* Cu4As (space group I4/m, no. 87): r2SCAN (remark: without LO-TO splitting) maximum zone-center phonon frequency (no LO-TO splitting) 205 cm⁻¹
* CaC2-III (space group C2/m), Si substituting for C (4-fold site), 1 in 48: HSE06 lattice parameter a 7.257 Å, b 3.842 Å, unit-cell parameter c 7.409 Å, mean distance between the dopant and the closest atom 1.666 Å, relative change in volume per atom 1.143 %
* CF-type CaAl2O4: r2SCAN cell volume per atom 9.4 Å3/atom; vs observed: CaAl2O4 (P21/c): volume 12.73 Å³/atom (diffraction)
* Ag6AsPS6 (space group R3, no. 146), P = 1 GPa: r2SCAN+D3(BJ) electron band mass 0.48 m_0
* BaYAgTe2S (space group Cmcm, no. 63): r2SCAN+rVV10 shifted to the HSE06 gap refractive index along the a axis at 589 nm 3.28, b-axis refractive index at 589 nm 3.04, index of refraction for c-polarized light (589 nm) 2.93
* K4SrU3O12 (space group Im-3m): r2SCAN + SOC S (undoped, 900 K) 983 uV/K
* Au2Na5Ag (space group P-4m2, no. 115): PBEsol cell volume per atom 21.6 Å3/atom
* NpPu6O12 (space group R-3, no. 148): Meep, on r2SCAN WGP extinction ratio at 248 nm 11.9 dB, wire-grid polarizer transmittance at 248 nm 66 %
* V5B6 (space group Cmmm, no. 65), ε_biax = +2.4% in the (001) plane, all other strains zero: PBEsol calculated band gap E_g 0.00 eV
* Sr2Sn3O8 (space group C2/m, no. 12), free carriers (electrons): HSE06 + SOC peak τ-scaled power factor σS²/τ at 300 K 2.5 ×10¹⁰ W/(m K² s), peak τ-scaled power factor σS²/τ at 600 K 7.1 ×10¹⁰ W/(m K² s), peak τ-scaled power factor σS²/τ at 900 K 13 ×10¹⁰ W/(m K² s)
* monoclinic TaTe2 (20-1) grown on wurtzite-derived Zn2PN3 (100), fit 2: r2SCAN+rVV10 shortest distance across the interface 2.86 Å, interfacial dipole energy -0.160 eV
* SrMg(SO4)2 (space group R-3, no. 148): r2SCAN formation energy relative to the convex hull 20 meV/atom, crystal binding energy relative to isolated atoms 4.93 eV/atom, crystallographic density D_x 3.58 g/cm³
* RbNaMgO2 (space group C2/c, no. 15), P = 10 GPa: HSE06 calculated band gap E_g 5.07 eV
* PtAuGa (space group P63/mmc, no. 194), fixed PtNiGa cell: r2SCAN density of electronic states g(E) within roughly 0.2 eV on either side of the Fermi level 0.291 states/eV per atom
* Ta2Rh2GaSb (space group I-42d, no. 122): HSE06 + SOC σ/τ (undoped, 600 K) 2.7e-05 ×10¹⁸ per Ω m s, σ/τ (undoped, 900 K) 0.0038 ×10¹⁸ per Ω m s
* ZnRu2O5 (space group Pmn21, no. 31): PET-OMat, harmonic, on a structure that the potential relaxed and DFT didn't wavenumber of the lowest-lying q = 0 optical phonon computed with an ML potential (negative for an unstable mode) 40 cm⁻¹, highest Γ-point phonon frequency without LO-TO splitting (machine-learning potential) 680 cm⁻¹, lowest phonon frequency at cell-doubling wavevectors from a machine-learning potential (negative if imaginary) 15 cm⁻¹, most negative phonon frequency (MLIP, 0 if no imaginary modes) 0 cm⁻¹, highest phonon frequency from a machine-learned interatomic potential 680 cm⁻¹, mean phonon frequency ⟨ω⟩ (MLIP) 376 cm⁻¹
* spinel CuZr2S4, reaction: anode_Li: the RPA on a reaction (on r2SCAN's orbitals) average discharge voltage to a 0.05 V cutoff vs. Li metal (RPA) 1.08 V
* Rb2Sn2O3 (space group R-3m): r2SCAN + SOC S (undoped, τ ∝ 1/DOS, 600 K) 614 uV/K, S (undoped, τ ∝ 1/DOS, 900 K) 458 uV/K
* black phosphorus (P), -2.25% strain applied along the [100] axis: HSE06+D3(BJ) cell volume per atom 17.5 Å3/atom; vs observed: unstrained P (Cmce): volume 19.03 Å³/atom (293 K, diffraction)
* LiCaGaN2 (space group P21/c), (010) surface, ending in LiN over CaGaN, from the bulk band edges: HSE06 E_vac − E_CBM 0.24 eV
* amorphous Si58Nb30Zr7Ti5 oxide: r2SCAN+rVV10 (remark: a learned potential made the glass; this method failed its lab check; its conductivities tend to be low) k_AF (T = 100 K) 0.401 W/(m·K), k_AF (T = 150 K) 0.541 W/(m·K), k_AF (T = 200 K) 0.636 W/(m·K), k_AF (T = 250 K) 0.705 W/(m·K), k_AF (T = 400 K) 0.829 W/(m·K), k_AF (T = 500 K) 0.874 W/(m·K)
* LaZrAs2 (space group R-3m, no. 166): r2SCAN ΔE_f -1.55 eV/atom
* CePd6Bi (space group P4/mmm, no. 123): r2SCAN plasma frequency 3.04 eV, rms Fermi velocity ⟨v_F²⟩^(1/2) 3.66 ×10⁵ m/s, ρλ 21.2 ×10⁻¹⁶ Ω m², minimum plasma frequency 1.91 eV, plasma frequency along the direction where it is highest 3.47 eV, ρλ product along the best axis 16.7 ×10⁻¹⁶ Ω m²
* Si2H7NS (space group Cc): SCAN electron band mass 0.69 m_0
* Pt9Zn2In (space group P4/mmm, no. 123): r2SCAN principal component of the electric field gradient at the zinc site -0.13 ×10²¹ V/m², quadrupole asymmetry parameter for zinc 0.00, magnitude of the Zn quadrupole coupling constant 0.369 MHz, highest Zn NQR frequency 0.111 MHz, principal component of the electric field gradient at the indium site 1.39 ×10²¹ V/m², quadrupole asymmetry parameter for indium 0.00
* Ca3Te2Se (space group Immm, no. 71): r2SCAN+rVV10 (remark: without LO-TO splitting) maximum zone-center phonon frequency (no LO-TO splitting) 200 cm⁻¹
* Rb2TiTeO6 (space group R3), at 300 K: r2SCAN 50% quantile of the κ_L-weighted phonon frequency distribution for a 100 nm grain size 59 cm⁻¹, 90% quantile of the κ_L-weighted phonon frequency distribution for a 100 nm grain size 184 cm⁻¹
* Cd12Ge17B8O58 (space group P-4): B3LYP calculated minimum direct band gap 4.12 eV
* Hg2S2O7 (space group P2, no. 3): r2SCAN calculated band gap E_g 3.33 eV
* ZnTaNbO6 (010) surface (space group P21212, no. 18): r2SCAN r2SCAN E_ads(H2, molecular) -0.18 eV
* RbLiSbCl6 (space group P312, no. 149): r2SCAN+rVV10 occupied Cl 3p band center relative to the valence band maximum -2.73 eV
* Ga3Se4 (space group P2/c, no. 13): r2SCAN+rVV10 crystallographic density D_x 4.90 g/cm³, formation energy with respect to competing phases 27 meV/atom, crystal binding energy relative to isolated atoms 3.51 eV/atom